First-principles data

DFT (LDA) gives rhombohedral Cd7S2Se2Te3 [R3m] (remark: doubtful: it includes the strain energy of another functional's geometry) a formation energy from the elements of -0.5 eV per atom.
DFT-r2SCAN predicts that rhombohedral HfP [R3m] has a DOS at the Fermi level (SOC included) of 0.16 per eV per atom and an E_coh (SOC) of 6.09 eV per atom.
DFT-r2SCAN predicts that trigonal BaO6TeZr [P-31c] (at T = 300 K) has a κ_lat (a axis) of 4.5 W/m-K, a lattice contribution to the b-axis thermal conductivity of 4.5 W/m-K and a lattice thermal conductivity along the c axis of 2.8 W/m-K.
DFT-r2SCAN gives trigonal K2O7Pb2Ti2 [P-3] an energy above the convex hull of 0.0 meV atom⁻¹, a cohesive energy per atom of 5.22 eV per atom, a density ρ of 4.75 g/cc and a heat of formation with spin-orbit effects included of -2.370 eV per atom.
DFT-HSE06 gives F on O's site in monazite-type BiPO4 [P21/c] (site 4e at 0.41 0.2 0.12) a (+/−) level relative to the valence band maximum of 4.36 eV and a (+/−) level's depth below the conduction band minimum of 0.97 eV.
DFT-r2SCAN predicts that trigonal As2BaO8Sn [P-3] has a principal EFG component Vzz at the Ba site of 7.71 ×10²¹ V/m², a barium electric field gradient (EFG) asymmetry parameter of 0.00, a Ba NQCC (absolute value) of 44.0 MHz, a highest ν_NQR(Ba) of 22.0 MHz, a principal EFG component Vzz at the Sn site of -3.77 ×10²¹ V/m² and a tin electric field gradient (EFG) asymmetry parameter of 0.00.
DFT-r2SCAN predicts that orthorhombic InPdTi [Cmcm] has a principal EFG component Vzz at the Ti site of 1.69 ×10²¹ V/m², a titanium electric field gradient (EFG) asymmetry parameter of 0.73, a Ti NQCC (absolute value) of 10.1 MHz, a highest ν_NQR(Ti) of 2.04 MHz, a principal EFG component Vzz at the Pd site of -2.96 ×10²¹ V/m² and a palladium electric field gradient (EFG) asymmetry parameter of 0.10.
r2SCAN with HSE06 band edges predicts that Sr-site Li in hexagonal H3NO6Sr2 [P-62m] (remark: further charges may be stable) has a (0/−) level relative to the valence band maximum of 1.90 eV and a (0/−) level's depth below the conduction band minimum of 2.84 eV.
r2SCAN+U gives Ba2LuFeO6 [Fm-3m] a formation energy from the elements of -2.7 eV per atom.
DFT-r2SCAN predicts that the (001) surface of La2Pt4CuSi3 [P-4m2] (ending in Si over 2 Pt and, on the other side, ending in La over Pt) has a mean E_surf of 1.50 J/m^2 and an average isotropic surface stress (positive = tensile) of 0.6 N/m.
DFT-r2SCAN gives Zr2CuSb [P21/m] a principal EFG component Vzz at the Cu site of -2.61 ×10²¹ V/m², a copper electric field gradient (EFG) asymmetry parameter of 0.69, a Cu NQCC (absolute value) of 13.9 MHz, a highest ν_NQR(Cu) of 7.46 MHz, a principal EFG component Vzz at the Sb site of -2.80 ×10²¹ V/m² and an antimony electric field gradient (EFG) asymmetry parameter of 0.31.
DFT-r2SCAN predicts that rhombohedral BaCd2Ge2Li2 [R-3m] has a CIE L* of 71, an a* value of 3, a colour coordinate b* of 2 and a chroma in the CIE L*a*b* colour space of 4.
r2SCAN+rVV10 predicts that the VIr3(111)/TmTl(111) interface has a work of separation W_sep of 3.36 J/m^2, a shortest distance across the interface of 2.80 Å and a work function of the film minus that of the substrate of 1.31 eV.
r2SCAN+rVV10 and r2SCAN predicts that monoclinic ordered SnSe0.25S0.75 [Pm] has an averaged LO-phonon energy ELO of 29 meV.
As measured, AgGaSe2 (I-42d) has a thermal conductivity of 1.1 W/(m K) (295 K, earlier value), a thermal conductivity of 1.1 W/(m K) (single crystal, in the basal plane) and a thermal conductivity of 1 W/(m K) (single crystal, along c). DFT-r2SCAN predicts that chalcopyrite AgGaSe2 has a wavenumber of the lowest-lying optical phonon at the Brillouin zone centre (negative if imaginary) of 24.83 1/cm, an average lattice thermal conductivity at 300 K of 1.005 W/m-K, a κ_lat ⊥ c at 300 K of 1.054 W/m-K, a phonon thermal conductivity along the c-axis at 300 K of 0.906 W/m-K and a directionally averaged lattice thermal conductivity at 300 K without isotope scattering of 1.011 W/m-K.
DFT-r2SCAN gives tetragonal CuTi4Zn5 [P4/mmm] a free-carrier plasma energy without interband screening of 4.63 eV, a lowest principal unscreened plasma frequency of 3.22 eV, a lowest plasmon energy of 14.93 eV, a plasmonic FOM (−Re ε/Im ε) at 633 nm of 0.01, a percentage of solar radiation absorbed by an opaque slab of 42 % and a daylight transmittance of a 10 nm film of 27 %.